We ran r²SCAN+rVV10 on Cu2ZnGaSi2P3S3 (#144) and found that its bulk modulus is 94 GPa.

When Pb2CoTeO6 (#2) is calculated with r²SCAN+U, the bulk modulus is 138 GPa.

We ran r²SCAN on LaIrAs2 (#63) and found that its bulk modulus is 117 GPa.

We ran r²SCAN+D3(BJ) on TeAsBr (#156) and found that its bulk modulus is 28 GPa.

When Ba4Au2O7 (P21/c) is calculated with r²SCAN+U, the bulk modulus is 83 GPa.

We ran PET-OMat-S (machine-learned potential) on TiPdTe4 (#164) and found that its bulk modulus is 33 GPa.

When Na6PO5Br (#216) is calculated with SG4, the bulk modulus is 40 GPa.

We ran GGA-PBEsol on HfRh (#123) (in the TiRh lattice) and found that its bulk modulus is 350 GPa.

We ran r²SCAN on MgMnHfS4 (#74) and found that its bulk modulus is 72 GPa.

As measured, BiCuOSe (P4/nmm) has a bulk modulus of 83 GPa (powder, synchrotron XRD in diamond anvil cell). We ran revPBE on BiCuOSe (P4/nmm) and found that its bulk modulus is 69 GPa.

When PbTiS2 (R-3m) is calculated with r²SCAN+rVV10, the bulk modulus is 66 GPa.

When LuB4 (lutetium tetraboride) (#127) is calculated with r²SCAN, the bulk modulus is 187 GPa.

When CoRhPt6 (#123) is calculated with r²SCAN, the bulk modulus is 246 GPa.

We ran r²SCAN on α-gadolinium metaborate and found that its bulk modulus is 133 GPa.

We ran r²SCAN on Mn9Ir4Pd7 (P4mm) and found that its bulk modulus is 169 GPa.

When NiOs2O6 (#136) is calculated with r²SCAN+U, the bulk modulus is 229 GPa.